Calculated properties

r2SCAN+U+rVV10 predicts that (NH4)2VOF4 (Pna21) has a pressure coefficient of the band gap dE_g/dP of -19.9 meV/GPa, a calculated volume deformation potential of the band gap aV of 0.74 eV, a calculated rate of change of the minimum vertical gap with the natural logarithm of volume of 0.73 eV, a log-log slope of magnetic moment versus volume of 0.08 and a bulk modulus of 37.3 GPa.
r2SCAN meta-GGA predicts that Mg2Ni3Rh (P63/mmc) has a magnitude of the Ni quadrupole coupling constant of 3.14 MHz, a highest nuclear quadrupole resonance frequency of nickel of 1.58 MHz, a principal EFG component Vzz at the Rh site of -1.81 ×10²¹ V/m² and a rhodium electric field gradient (EFG) asymmetry parameter of 0.00.
r2SCAN meta-GGA gives Hf4Fe2Sn5 (P2/m) a Hf 5d contribution to N(EF) in states per eV per Hf atom of 0.41, a Fe 3d contribution to N(EF) in states per eV per Fe atom of 0.56, a Sn 5s contribution to N(EF) in states per eV per Sn atom of 0.049 and a Sn 5p contribution to N(EF) in states per eV per Sn atom of 0.23.
r2SCAN meta-GGA gives Zr2CoBi (P21/m) a shear modulus μ of 55.2 GPa, a modulus of elasticity in tension of 141 GPa, a Poisson's ratio (μ) of 0.27, a density of 8.92 g/cm³, a bulk modulus of 103 GPa and a universal anisotropy factor AU of 0.53.
HSE06+SOC gives chalcopyrite ZnGeP2 (I-42d) a thermoelectric power of the undoped crystal parallel to the c axis at 900 K of -100 μV K⁻¹.
r2SCAN with HSE06 band edges gives O vacancy in As2O5 (P212121) (site 4a at 0.1 0.32 0.54, in equilibrium with the phases into which the crystal would decompose) a formation energy in the +2 charge state with the Fermi level at the valence band maximum of -2.93 eV, a formation energy in the +1 charge state with the Fermi level at the valence band maximum of -0.41 eV, a formation energy in the 0 charge state with the Fermi level at the valence band maximum of 2.15 eV, a formation energy in the -1 charge state with the Fermi level at the valence band maximum of 5.38 eV and a formation energy in the -2 charge state with the Fermi level at the valence band maximum of 8.91 eV.
r2SCAN shifted to the HSE06 gap predicts that K3CdH5 (I4/mcm) has a long-wavelength limit of the optical refractive index n∞ of 1.70, a high-frequency dielectric constant of 2.87, a n at 589 nm of 1.74, a birefringence in the long-wavelength limit of 0.023, a refractive-index anisotropy at 589 nm of 0.026 and an Abbe no. of 22.
r2SCAN meta-GGA predicts that Ti4CoIn3 (P4/mmm) has a magnetic moment of 0.12 Bohr magnetons per atom.
r2SCAN meta-GGA predicts that NiPtSb (P21/m) has an unscreened intraband plasma energy of 5.40 eV, an unscreened plasma energy (minimum over polarisation directions) of 4.63 eV, a lowest volume plasmon energy Ep of 16.79 eV, a plasmonic quality factor −ε1/ε2 at 633 nm of 0.02, a total solar absorptance of an opaque surface of 43 % and a luminous transmittance T_lum for a 10 nm thin film of 26 %.
r2SCAN meta-GGA predicts that Rb3MnH8 (P63mc) has a Curie point Tc of 9.2 K, a mean-field estimate of the ordering temperature of 13 K, a Curie–Weiss temperature of 13 K, a magnon bandwidth of 6.5 meV, a spin-wave stiffness of 18 meV Å² and an exchange stiffness parameter of 0.08 pJ/m.
r2SCAN+SOC gives a La2AuAl6Ge4(10-11) slab (R-3m) (d_slab = 3.7 Å) (remark: doubtful: it includes the strain energy of another functional's geometry) a surface energy σ of 1.05 J/m^2.
r2SCAN with HSE06 band edges predicts that the V_{N} defect in ScWN3 (P21/m) (2e (0.78, 0.25, 0.76)) (remark: further charges may be stable) has a number of unpaired electrons in the +3 charge state of 0.00, a number of unpaired electrons in the +2 charge state of 1 and a number of unpaired electrons in the +1 charge state of 0.00.
r2SCAN meta-GGA predicts that the (10-11) surface of 2H-AgNiO2 (P63/mmc) (ending in Ag (out of AgO) over O (out of AgO) and Ni) has an E_vac − EF of 4.66 eV.
r2SCAN meta-GGA predicts that CaY3Ni8 (R3m) has a shear modulus μ of 44.9 GPa, a modulus of elasticity in tension of 120 GPa, a Poisson's ratio (μ) of 0.34, a density of 7.15 g/cm³, a bulk modulus of 122 GPa and a universal anisotropy factor AU of 0.26.
DFT-LDA predicts that Rb2CdF4 (I4/mmm) has a calculated direct gap Eg,dir of 4.525 eV.
r2SCAN meta-GGA gives pseudowollastonite-type YSiO2N (C2/c) a cell volume per atom of 13.0 Å3/atom. Measurements on YSiO2N (C2/c) find a volume of 12.93 Å³/atom (296 K, diffraction).